Simulation summary

compound, space group, case, method, remark, result, experiment
Cd2Hg2ZnS5, F222, "aluminum substitutional on mercury (Al_Hg), 1 out of 6", DFT-r2SCAN, -, cell parameter a 5.764 Å; unit cell dimension b 5.785 Å; unit cell dimension c 29.00 Å; average nearest-neighbor distance at the 4-coordinate dopant site 2.283 Å; relative change in volume per atom -0.718 %, -
TaIrCoAl, P4mm, -, DFT-r2SCAN, -, "in-plane ρ_0 × λ (⊥ c) 8.975 10⁻¹⁶ Ω m²; bulk resistivity × MFP, c direction 9.629 10⁻¹⁶ Ω m²", -
MgNi6Sn6, P6/mmm, -, DFT-r2SCAN, -, bulk modulus B_0 123 GPa, -
4H-SiC, -, titanium–hydrogen defect pair (Ti_Si–H_i), DFT-HSE06, -, spin magnetic moment in the +1 charge state 0 μ_B; spin magnetic moment in the -1 charge state 0 μ_B, -
Mg14ZnSn, P-6m2, -, DFT-r2SCAN, -, maximum ρλ over the transport axes 14.9 ×10⁻¹⁶ Ω m², -
I-4 ZnAl2Se4(100) on P41212 SiO2(001), -, -, r2SCAN+rVV10, -, minimum interfacial distance 1.74 Å, -
Ca6N3I2F, P-3m1, -, DFT-r2SCAN, -, total magnetic moment per atom 0.00 Bohr magnetons per atom, -
MnIrPtGa, I-4m2, -, DFT-r2SCAN, -, magnitude of the Ga quadrupole coupling constant 2.02 MHz; highest pure quadrupole resonance frequency of gallium 1.01 MHz, -
La2Pd3CuZn4, P-4m2, -, DFT-r2SCAN, -, density ρ 8.00 g/cm^3, -
LaPdSi2, Cmcm, -, DFT-r2SCAN, -, distance between the nearest palladium and silicon atoms 2.44 Å; first-neighbor distance r(Si–Si) 2.45 Å; distance between the nearest lanthanum and silicon atoms 3.25 Å, -
HfAuIn, I4/mmm, "(1 1 0) facet, d_slab = 4.8 Å", DFT-PBEsol, -, surface formation energy 1.26 J/m^2, -
Sr2AgCuF8, P-1, -, DFT-r2SCAN, -, "B/G ratio 1.94; longitudinal acoustic velocity 4.27 km s⁻¹; shear wave velocity 2.36 km s⁻¹; Debye velocity 2.63 km s⁻¹; θ_Debye 317 K; κ_ph,min 0.82 W/m·K", -
Pnma TiSi(001) on Pnma MoO3(100), -, -, r2SCAN+rVV10, -, minimum interfacial distance 1.85 Å; dipole-induced potential shift at the interface -2.64 eV, -
beta-Ga2O3, -, beryllium–hafnium defect pair (Be_Ga–Hf_Ga), DFT-HSE06, -, binding energy E_b for Fermi level at the host's own trapped hole's level (positive if bound) -0.20 eV; binding energy E_b for Fermi energy at mid-gap (positive if bound) 0.58 eV; binding energy E_b for Fermi energy at the conduction band edge (positive if bound) 0.58 eV; binding energy E_b for neutral defects (positive if bound) 3.57 eV, -
Al2TeSe4, I4/m, -, SOGGA, -, C33 94.69 GPa; C44 21.70 GPa; Voigt-Reuss-Hill Poisson ratio ν_VRH 0.159; v_L (polycrystal) 3.519 km s⁻¹; polycrystalline shear wave velocity 2.240 km s⁻¹; θ_D from elastic constants 253.2 K, -
PdP2O6, Pmna, "neutral palladium vacancy (V_Pd), palladium-rich environment", DFT-r2SCAN, -, ΔE_f without atomic relaxation 4.99 eV; ΔM_tot 2 μ_B, -
BaLa2Ga3, P4/mmm, -, DFT-PBEsol, -, bulk modulus B_0 45 GPa, -
BiRhF6, R-3, "antimony substitutional on bismuth (Sb_Bi), 1 out of 4", HISS, -, computed widest DOS gap near the Fermi level E_F 4.356 eV; computed occupied-unoccupied gap 4.356 eV, -
Na3AlSb2, Ibam, -, r2SCAN+rVV10, -, energy separation between the two highest valence bands 0.00 eV, -
LaPtIn, Pnma, -, DFT-r2SCAN, -, density of states at the Fermi level with spin-orbit coupling 0.49 per eV per atom, -
CsMnBr3, P6_3/mmc, -, DFT-HSE06, not the ground state, average volume per atom 34.6 Å³ per atom, volume 32.76 Å³/atom (diffraction)
beta-PbO2, P4_2/mnm, -, DFT-r2SCAN, -, small-sphere absorption in water over the 400–700 nm range 7.7 μm²/μm³; small-sphere absorption in water over the 700–1350 nm range 4.1 μm²/μm³, -
K3RbPd2O4, Cm, -, DFT-r2SCAN, -, mean electronic dielectric constant ε_∞ 4.085; orientationally averaged refractive index in the long-wavelength limit 2.021, -
Rb2CuCoCl6, C2/m, -, r2SCAN+U, -, magnetisation μ_0M 0.096 T, -
BiMgAlS4, P4/nnc, -, DFT-r2SCAN, -, ε_∞ (r2SCAN) 7.00, -
KCaSbI6, P312, -, DFT-HSE06, -, computed VBM–CBM gap 3.14 eV, -
Tl2GaTiCl6, P-1, -, r2SCAN+U+rVV10, -, Ti magnetic moment 0.83 μ_B, -
Am5CmN6, C2/m, -, DFT-HSE06, -, computed VBM–CBM gap 0.00 eV, -
α-Zr, P63/mmc, at 300 K, DFT-r2SCAN, -, median MFP of heat-carrying phonons 16 nm; median group velocity of heat-carrying phonons 2.5 km s⁻¹; median lifetime of heat-carrying phonons 6.0 ps, -
CoPd5Cu2, I4/mmm, -, DFT-r2SCAN, -, density of states at the Fermi energy 0.57 per eV per atom, -
Ca3MgO4, Cmmm, interstitial cobalt atom (Co_i), "r2SCAN, against HSE06's band edges", -, defect acceptor level above the valence band edge 5.05 eV, -
SnGeSe2, Pmc2_1, "(1 1 0) facet, top layer Se, then Se and SnGe", r2SCAN+rVV10, -, average surface stress (f_xx + f_yy)/2 (positive in tension) 0.0 N/m, -